YZnPb (space group No. 216) by DFT-PBEsol → B$_{0}$ 58 GPa
scandium monosulphide (space group No. 194) by PET-OMAD-S (machine-learned potential) → B$_{0}$ 97 GPa
Mo$_{2}$TaC$_{2}$N (space group No. 164) by DFT-PBEsol → B$_{0}$ 343 GPa
cubic perovskite potassium bismuthate (space group No. 221), at 2 GPa by DFT-PBEsol → B$_{0}$ 107 GPa
W$_{2}$BeB$_{3}$ (space group No. 25) by DFT-PBEsol → B$_{0}$ 306 GPa
cesium hexaiodoplatinate(IV) (space group No. 225) by DFT-r2SCAN → B$_{0}$ 10 GPa
RbKBe$_{2}$O$_{3}$ (space group No. 62) by r²SCAN+rVV10 → B$_{0}$ 56 GPa
LiSc$_{3}$Al$_{2}$ (space group No. 164) by DFT-r2SCAN → B$_{0}$ 66 GPa
Cu3AgI4 (space group P-43m) by DFT-PBE → B$_{0}$ 35 GPa
matlockite-type SrFBr (space group P4/nmm) by DFT-PBEsol → B$_{0}$ 46 GPa; vs experiment: bulk modulus = 51 GPa
NiB$_{2}$S$_{2}$ (space group No. 164) by DFT-PBE → B$_{0}$ 136 GPa
CeBe$_{2}$C$_{2}$ (space group No. 70) by DFT-PBE → B$_{0}$ 161 GPa
Ca$_{4}$Te$_{3}$S (space group No. 221) by DFT-PBEsol → B$_{0}$ 44 GPa
rock-salt nickelous oxide by r²SCAN+rVV10 → B$_{0}$ 224 GPa; vs experiment: bulk modulus = 199 GPa (bunsenite, isothermal, XRD compression)
Fe2P2U (space group I4/mmm, no. 139) by DFT-r2SCAN → B$_{0}$ 138 GPa
KCu$_{3}$O$_{4}$ (space group No. 123) by r²SCAN+rVV10 → B$_{0}$ 66 GPa
TiW$_{2}$ (space group No. 164) by MACE-MPA-0 (machine-learned potential) → B$_{0}$ 253 GPa
ZrTi$_{2}$B$_{6}$ (space group No. 166) by PET-OMAD-S (machine-learned potential) → B$_{0}$ 230 GPa
Al$_{2}$AsSb (space group No. 115), -2% biaxial strain in the (001) plane by DFT-PBEsol → B$_{0}$ 67 GPa
NiCuAl (space group No. 156) by DFT (LDA) → B$_{0}$ 168 GPa
elemental rhodium, at 20 GPa by DFT-PBEsol → B$_{0}$ 396 GPa; vs experiment: Rh (fcc, Fm-3m) at ambient pressure: bulk modulus = 267 GPa (300 K)
ThSbI (space group No. 62), no spin by r²SCAN+rVV10 → B$_{0}$ 51 GPa
LaCuCd (space group No. 189) by DFT-PBEsol → B$_{0}$ 68 GPa
RbMnTe$_{2}$ (space group No. 119) by r²SCAN+rVV10 → B$_{0}$ 25 GPa
aluminium by DFT-PBE → B$_{0}$ 77 GPa; vs experiment: bulk modulus = 76 GPa (fcc, 298 K, from elastic constants)
ZrPt (space group Cmcm) by DFT-r2SCAN → B$_{0}$ 178 GPa
Tl$_{2}$Cd$_{3}$PoTe$_{3}$ (space group No. 164) by r²SCAN+rVV10 → B$_{0}$ 28 GPa
sodium hexahydroaluminate (space group No. 14) by DFT-PBE → B$_{0}$ 31 GPa
CdZn$_{2}$S$_{2}$Te (space group No. 156) by PET-OMAD-S (machine-learned potential) → B$_{0}$ 59 GPa
Li5B6C6 (space group P-31m) by DFT-PBE → B$_{0}$ 139 GPa
KBiO$_{2}$ (space group No. 15) by r²SCAN+rVV10 → B$_{0}$ 38 GPa
ScCuSn (space group F-43m) by PET-MAD-S 1.6 (machine-learned potential) → B$_{0}$ 85 GPa